DFT results

Formula & Space group & System & Method & Cell volume per atom [Å^3/atom] & expt. \\
\hline
Cd3ZnS2Te2 & Pmm2 & - & OFR2 & 27.7 & - \\
HoMoO4F & P21/c & - & r²SCAN & 13.7 & - \\
BaAu2VSe4 & I222 & spins alternating (001) planes & GGA-PBEsol & 25.9 & - \\
Cs2RbPu3F12 & R-3m & - & r²SCAN & 24.0 & - \\
Y2ScInN4 & I4/mmm & pressure: 6 GPa & PET-OMAD-S (machine-learned potential) & 12.7 & - \\
LiGdSi & P-62m & - & r²SCAN & 20.7 & - \\
K4Tc2OCl10 & I4/mmm & - & r2SCAN+rVV10 & 25.0 & - \\
hcp Zn & P63/mmc & - & SevenNet-0 (machine-learned potential) & 15.1 & volume 15.21 Å³/atom (diffraction) \\
VAu2 & Cmcm & ε_biax = +3.6% in the (010) plane & r²SCAN & 17.5 & unstrained VAu2 (Cmcm): volume 15.93 Å³/atom (diffraction) \\
MnMoF5 & C2/c & - & r2SCAN+U & 14.5 & - \\
CdHg3STe3 & Amm2 & - & r²SCAN & 32.9 & - \\
CsZr3Te2 & Cmcm & - & rev-vdW-DF2 & 28.6 & - \\